{"compound": "RbLiTeO₄", "space_group": "No. 11", "method": "r2SCAN+rVV10", "volume per atom [Å^3/atom]": 14.9}
{"compound": "BaAl₄", "space_group": "No. 139", "method": "PBE", "volume per atom [Å^3/atom]": 23.8}
{"compound": "CaP2O6", "space_group": "P1", "method": "r2SCAN", "volume per atom [Å^3/atom]": 16.1, "expt.": "CaP2O6 (Cc): volume = 12.78 Å³/atom (273 K, diffraction)"}
{"compound": "LiBe₂H₅", "space_group": "No. 26", "method": "PBE", "volume per atom [Å^3/atom]": 9.5}